Simulation summary

GGA-PBEsol gives Ca2BaAs2 (P-3m1, no. 164) a bulk modulus of 39 GPa.
GGA-PBEsol predicts that Cd3Zn2Te5 (I-4m2) has a volume of 31.6 Å³/atom.
r²SCAN+rVV10 predicts that RhInBr6 (C2, no. 5) has an electron mass within layers of 3.3 m_e, an electron density of states mass of 3.7 m_e, an effective density of conduction states at 300 K of 1.8e+20 per cm³, a distance to the next conduction band of 0.16 eV, a hole mass of 2.2 m_e and a hole mass within layers of 2.6 m_e.
r2SCAN meta-GGA gives Zn2Cu (C2/m, no. 12) a plasma frequency of 8.80 eV, a rms Fermi velocity of 12.7 ×10⁵ m/s, a resistivity times mean free path of 8.37 ×10⁻¹⁶ Ω m², a lowest plasma frequency of 8.35 eV, a highest plasma frequency of 9.07 eV and a resistivity times mean free path along best axis of 7.75 ×10⁻¹⁶ Ω m².
r²SCAN+U predicts that MnCr2SnO6 (R3) (at 300 K) has a lattice thermal conductivity of 16 W/(m K), an isotopically pure lattice thermal conductivity of 16 W/(m K), a lattice thermal conductivity in 100 nm grains of 7.3 W/(m K), a lattice thermal diffusivity of 5.5 mm²/s, an isochoric heat capacity of 2.89 MJ/(m³ K) and a heat capacity weighted anharmonic linewidth percent of frequency of 1.1.
r2SCAN meta-GGA gives the (101) face of GaZr (I41/amd, no. 141) (terminated by Ga over Zr and Ga) a surface energy of 2.16 J/m2.
EAM (force field) gives NiPdPt2Fe2 (P4mm, no. 99) a lowest optical phonon at the zone centre (negative if imaginary) of 64.18 cm⁻¹.
r²SCAN+rVV10 with HSE06 band edges predicts that a WC(10-10) [P-6m2] contact on MgF2(100) [P42/mnm] (remark: this method failed a lab check: a barrier's change between two metals on one substrate) has an electron barrier of 3.42 eV and a hole barrier of 6.21 eV.
r2SCAN meta-GGA gives Cs2MnF2Cl4 (I4/mmm) a largest spin moment on one atom of 2.675 μB.
r²SCAN+SOC predicts that holes in the valence band of AgHoTe2 (P-421m, no. 113) (remark: The undoped crystal's own electrons and holes change the coefficient by 10 μV/K or more up to 10¹⁸ per cm³ at 900 K, and the second set's often at heavier doping and lower temperature too. Those values hang on the gap, and on giving electrons and holes the same relaxation time. r2SCAN usually makes a gap too narrow. In the DFT code and without spin-orbit coupling, HSE06 gives these bands a gap of 1.42 eV) has a Seebeck coefficient at 300 K (doping 1e+18 per cm³) of 394 μV/K, a Seebeck coefficient at 300 K (doping 1e+19 per cm³) of 221 μV/K, a Seebeck coefficient at 300 K (doping 1e+20 per cm³) of 100 μV/K and a Seebeck coefficient at 300 K (doping 1e+21 per cm³) of 36 μV/K.
HSE06 hybrid DFT gives Ag2PbZnS4 (I-4) a computed band gap of 0.65 eV.
r2SCAN meta-GGA predicts that hole self-trapping in Ti6Li2O13 (C2/m, no. 12) has a trapping energy of 0.76 eV, a level above valence band of 1.76 eV and a distortion energy of 1.00 eV.
r²SCAN with HSE06 band edges predicts that a N vacancy in TiMg3SrN4 (I41/a, no. 88) (site (0.08, 0.08, 0.69), multiplicity 16, Wyckoff letter f) has a zero phonon line (electron capture at charge +2) of 2.22 eV, a relaxation energy (electron capture at charge +2) of 0.78 eV, a mean phonon energy (electron capture at charge +2) of 43 meV, a classical barrier to nonradiative capture (electron capture at charge +2) of 0.67 eV, an emission peak if radiative (electron capture at charge +2) of 1.44 eV and an emission width at 300 K (electron capture at charge +2) of 0.52 eV.
r²SCAN+rVV10 predicts that Zr2HfS6 (C2/m, no. 12) has a mean on site force constant (Hf) of 184 N/m, a mean on site force constant (Zr) of 176 N/m and a mean on site force constant (S) of 132 N/m.
r²SCAN+rVV10 predicts that the (1110) face of Be4CdTe5 (I-4m2, no. 119) (terminated by Te over CdBe4Te3, from the bulk band edges) has a surface ionization energy of 5.21 eV.
EAM (force field) gives Ni3W (Pm-3m, no. 221) a lowest optical phonon at the zone centre (negative if imaginary) of 170.2 cm⁻¹.
r2SCAN meta-GGA predicts that the (10-10) face of AlCrTaC (P63mc, no. 186) (5.1-Å-thick slab) has a density of states within about 0.2 eV of the Fermi level of 0.438 states/eV per atom.
r2SCAN meta-GGA gives Ba2CuO2(BO3) (C2/m) a density of 4.82 g/cm³, an energy above competing phases of 40 meV/atom and a cohesive energy of 5.52 eV/atom.
MACE-MPA-0 (machine-learned potential) gives PtDySi3 (I4mm, no. 107) a lowest optical phonon at the zone centre (negative if imaginary) of 66.76 cm⁻¹.
r2SCAN meta-GGA predicts that Zn2Sr2GeSi (P-6m2, no. 187) has a volume of 24.1 Å³/atom.
r2SCAN meta-GGA predicts that La5Cu2Au5 (C2/m) has a plasma frequency of 2.98 eV, a rms Fermi velocity of 3.72 ×10⁵ m/s, a resistivity times mean free path of 22.3 ×10⁻¹⁶ Ω m², a lowest plasma frequency of 2.33 eV, a highest plasma frequency of 3.73 eV and a resistivity times mean free path along best axis of 15.1 ×10⁻¹⁶ Ω m².
r2SCAN meta-GGA predicts that BiO2 (C2/c, no. 15) (-2.4% strain applied along the [100] axis) has a lattice constant a of 12.12 Å, a lattice constant b of 5.204 Å, a lattice constant c of 5.630 Å, a density of 9.451 g/cm³, a mean distance to the nearest neighbour of 2.101 Å and a shortest distance from Bi to its first shell of neighbours of 2.061 Å. As measured, BiO2 (C2/c) has a = 12.367, b = 5.118, c = 5.567 Å (powder diffraction, on the paper's own axes).
r2SCAN meta-GGA predicts that HfMnN2 (P63mc, no. 186) has a shear modulus of 80 GPa and a Young's modulus of 210 GPa.
r²SCAN+D3(BJ) gives C10H6N4O4 (Fmmm, no. 69) (remark: without LO-TO splitting) a highest zone-center phonon of 3215 cm-1.